formula, source, volume of the conventional unit cell
"MnSm3AlS7 (P63, Z = 2)", lab-measured, "506.4 Å³, or 21.10 Å³ per atom"
"Ba2MnNiClF7 (P21/m, Z = 2, diffraction)", lab-measured, "388.4 Å³, or 16.18 Å³ per atom"
"TlNiF3 (hexagonal, P63/mmc, 30 atoms per cell, 298 K)", lab-measured, "428.8 Å³, or 14.29 Å³ per atom"
"KGa3 (I-4m2, Z = 6, diffraction)", lab-measured, "583.3 Å³, or 24.30 Å³ per atom"
"AgAuCl4 (C2/c, Z = 4, diffraction)", lab-measured, "597.2 Å³, or 24.88 Å³ per atom"
"InH2C6S4N2Cl4 (Cmcm, 76 atoms per cell, 298 K, diffraction)", lab-measured, "1320 Å³, or 17.37 Å³ per atom"
"C6H5O2N3 (P212121, 64 atoms per cell, 296 K, diffraction)", lab-measured, "642.1 Å³, or 10.03 Å³ per atom"
"LaCo13 (Fm-3c, Z = 8, diffraction)", lab-measured, "1454 Å³, or 12.99 Å³ per atom"
"BaZrO3 (cubic, Pm-3m, 5 atoms per cell)", lab-measured, "73.3 Å³, or 14.66 Å³ per atom"
"WSi2 (body-centered tetragonal, I4/mmm, Z = 2, X-ray diffraction)", lab-measured, "81.6 Å³, or 13.60 Å³ per atom"
"AgAlS2 (chalcopyrite, I-42d, Z = 4)", lab-measured, "331.4 Å³, or 20.71 Å³ per atom"
"Ba2NaOsO6 (Fm-3m, 40 atoms per cell)", lab-measured, "569.1 Å³, or 14.23 Å³ per atom"
"Mg8B5IN10 (Imma, Z = 4, diffraction)", lab-measured, "1417 Å³, or 14.76 Å³ per atom"
"PRh2 (Fm-3m, Z = 4, diffraction)", lab-measured, "166.2 Å³, or 13.85 Å³ per atom"
"ZrC (Fm-3m, Z = 4)", lab-measured, "103.4 Å³, or 12.93 Å³ per atom"
"LiCrTe2 (P-3m1, 4 atoms per cell, 1.8 K, neutron powder diffraction)", lab-measured, "89.12 Å³, or 22.28 Å³ per atom"
"YbB6 (cubic, Pm-3m, Z = 1)", lab-measured, "71.99 Å³, or 10.28 Å³ per atom"
"CeMo6Se8 (rhombohedral, R-3, 45 atoms per cell, hexagonal axes)", lab-measured, "934.4 Å³, or 20.76 Å³ per atom"
"Mn5Te4Cl2O12 (P21/c, 46 atoms per cell, 293 K, diffraction)", lab-measured, "733.1 Å³, or 15.94 Å³ per atom"
"Ba2YNbO6 (Fm-3m, Z = 4, X-ray powder diffraction)", lab-measured, "601.4 Å³, or 15.03 Å³ per atom"
"C12H8F2OS (P-1, 48 atoms per cell, 150 K, diffraction)", lab-measured, "496.3 Å³, or 10.34 Å³ per atom"
"CaFe2As2 (tetragonal ThCr2Si2-type, I4/mmm, Z = 2, 300 K, diffraction)", lab-measured, "177.6 Å³, or 17.76 Å³ per atom"
"Ba3Te2O9 (P63/mmc, 28 atoms per cell, diffraction)", lab-measured, "425.4 Å³, or 15.19 Å³ per atom"
"ZnGa2O4 (Fd-3m, 56 atoms per cell, powder, X-ray diffraction)", lab-measured, "578.7 Å³, or 10.33 Å³ per atom"